Calculated properties

[a learned potential, quasi-harmonic to first order, on a structure that the potential relaxed and DFT didn't] Li-Ni-In compound LiNi₄In (space group F-43m): linear thermal expansion coefficient α_c at 300 K calculated with a machine learning interatomic potential = 13.0 ppm/°C
[DFT (r2SCAN)] silver(I) iodate (space group Pnma): magnetic moment per atom = 0.00 μB/atom
[DFT (PBEsol)] TiVSiGe (space group Cmm2): density of states N(E) averaged over approximately E_F ± 0.2 eV = 0.665 states/eV per atom, Fermi velocity averaged over the Fermi surface = 3.077 10⁵ m/s, Drude plasma energy ħω_p averaged over directions = 4.401 eV, orientation-averaged ρλ product = 10.59 10⁻¹⁶ Ω m²
[hybrid DFT (HSE06)] tin(IV) sulfide (space group Pnnm): computed energy gap = 1.00 eV [experiment: SnS2 (CdI2 type, berndtite, P-3m1): band gap 2.2 eV]
[DFT (r2SCAN)] Ba-Au-Bi compound BaAuBi (space group F-43m), (210) surface plane (remark: perhaps lowered by a distortion): surface energy per unit area = 0.41 J m⁻²
[r2SCAN+rVV10, from the Fermi surface] Zr₃Te (zirconium telluride) (space group I-4): ⟨ω_p⟩ = 1.40 eV
[DFT (PBE)] Ga₄AlP₅ (gallium aluminum phosphide) (space group I-4m2): static dielectric constant κ = 12.3
[DFT (r2SCAN)] NbReO₂(PO₄)₂ (space group P-1): largest atomic magnetic moment = 0.78 μ_B, μ_0M_s = 0.00 T, magnitude of the spin polarisation of the Fermi-level density of states = 0.0 %, min(E_non-FM) − E_FM = -11 meV per magnetic atom
[HSE06+D3] PdZrCl₆ (palladium zirconium chloride) (space group C2/m): computed energy gap = 2.81 eV
[DFT (r2SCAN)] Sr-Tl-In compound SrTl₂In (space group P4/mmm): magnetic moment per atom = 0.00 μB/atom
[DFT (LDA)] Zr6H7 (space group R3m): mean atomic volume = 11.9 A^3/atom
[DFT (PBE)] lithium rhenate(VII) (space group R3m): volumetric mass density = 2.91 g/cm3, formation energy with respect to competing phases = 36 meV atom⁻¹, cohesive energy per atom = 5.55 eV atom⁻¹ [experiment: LiReO4 (P-1): density 4.81 g/cm³]
[DFT (r2SCAN)] Ta-Ir-Pd compound Ta₃Ir₄Pd (space group P4/mmm): mean atomic volume = 15.4 A^3/atom
[DFT (PBEsol)] wurtzite AlN (space group P63mc), +3% biaxial strain in the (0001) plane: harmonic mean of the directional hole effective masses = 0.623 m₀, isotropic shear modulus μ (Hill approximation) = 112.9 GPa, E_Hill = 276.6 GPa, C11 = 328.8 GPa, C12 = 96.79 GPa [experiment: unstrained AlN (P63mc): shear modulus 137 GPa (ceramic, 298 K, hot-pressed), Young's modulus 308 GPa (ceramic, 298 K, dense); unstrained AlN (wurtzite, P63mc): C11 410 GPa (300 K), C12 149 GPa (298 K)]
[hybrid DFT (HSE06)] PbThI6 (space group P-31c): computed energy gap = 2.94 eV
[DFT (r2SCAN)] K3OCl (space group Pnma): electronic contribution to the dielectric constant = 2.58
[r2SCAN+rVV10] Cs₂Sn₂O₃ (cesium tin oxide) (space group I2₁3): hole effective mass in the heaviest direction = 0.37 m₀, VB1–VB2 splitting at the VBM = 1.52 eV, smallest splitting between the lowest and next conduction bands near the conduction band minimum = 0.00 eV, smallest energy separation to the next band among states near the valence band maximum = 1.35 eV
[hybrid DFT (HSE06)] K2GeBr6 (space group Fm-3m): computed direct gap E_g^dir = 1.63 eV
[DFT (r2SCAN)] Si₇P₆S₂ (space group P2/m): volumetric mass density = 1.96 g/cm3, formation energy with respect to competing phases = 43 meV atom⁻¹, cohesive energy per atom = 4.18 eV atom⁻¹
[DFT (r2SCAN)] Mn₂CoSb (manganese cobalt antimonide) (space group Cmcm) (remark: the magnetic order is undecided): largest atomic magnetic moment = 3.74 μ_B, μ_0M_s = 1.79 T, magnitude of the spin polarisation of the Fermi-level density of states = 49 %, min(E_non-FM) − E_FM = 1 meV per magnetic atom [experiment: Mn2CoSb (F-43m): saturation moment per atom 0.98 μB (polycrystal, 5 K, SQUID)]
[GW (G₀W₀@PBE)] InGaN2 (space group P-4m2): computed energy gap = 0.90 eV [experiment: In0.5Ga0.5N (alloy, wurtzite, P63mc): band gap 1.75 eV (film, 295 K, optical absorption)]
[DFT (PBE)] Ni-Ru-Cu compound NiRuCu₂ (space group I4/mmm): density of states N(E) averaged over approximately E_F ± 0.2 eV = 1.172 states/eV per atom, Fermi velocity averaged over the Fermi surface = 1.947 10⁵ m/s, near-E_F spin polarization = -54.47 %, maximum site-projected spin moment = 1.134 μ_B
[DFT (r2SCAN)] TiW2 (space group I4/mmm): formation enthalpy = -0.03 eV atom⁻¹
[DFT (r2SCAN)] YPtSn (space group P-62m): volumetric mass density = 10.29 g/cm3, N(E_F) = 0.29 per eV per atom
[hybrid DFT (HSE06)] RbTaO3 (space group Pm-3m): formation enthalpy = -2.63 eV atom⁻¹
[DFT (r2SCAN)] CsZn₄As₃ (cesium zinc arsenide) (space group P4/mmm): mean atomic volume = 23.3 A^3/atom [experiment: volume 23.08 Å³/atom (200 K, diffraction)]
[DFT (r2SCAN)] La₃CO₂I₃ (space group P-1): volumetric mass density = 5.35 g/cm3, formation energy with respect to competing phases = 26 meV atom⁻¹, cohesive energy per atom = 5.60 eV atom⁻¹
[DFT (PBE)] NbIrGe (space group Pnma), +0.75% biaxial strain in the (001) plane: maximum first-shell Ge–neighbour separation r_max = 2.842 Å, (001) out-of-plane strain = -0.595 %
[an optimally tuned hybrid with spin-orbit coupling] mercuric bromoiodide (space group Pmmn): computed energy gap = 2.64 eV [experiment: HgIBr (alloy, Cmc21): band gap 2.7 eV (approximate absorption edge from UV-vis diffuse reflectance)]
[HSE06, with the vacuum from r2SCAN+rVV10] Cd₂SnS₄ (cadmium tin sulfide) (space group I-4), (001) surface plane: surface HSE06 ionisation potential (IP) = 6.46 eV, electron affinity χ of the lowest-energy surface calculated with HSE06 = 4.00 eV
[hybrid DFT (HSE06)] RbHSO₃ (space group R3m): computed energy gap = 7.66 eV
[PET-OMAD-S (machine-learned potential)] NaCl-type strontium monotelluride: isotropic shear modulus μ (Hill approximation) = 20.38 GPa, E_Hill = 50.55 GPa, C11 = 80.71 GPa, C12 = 8.36 GPa, C44 = 13.60 GPa, largest normal-mode wavenumber at the simulation cell's Brillouin-zone center = 126.3 cm^-1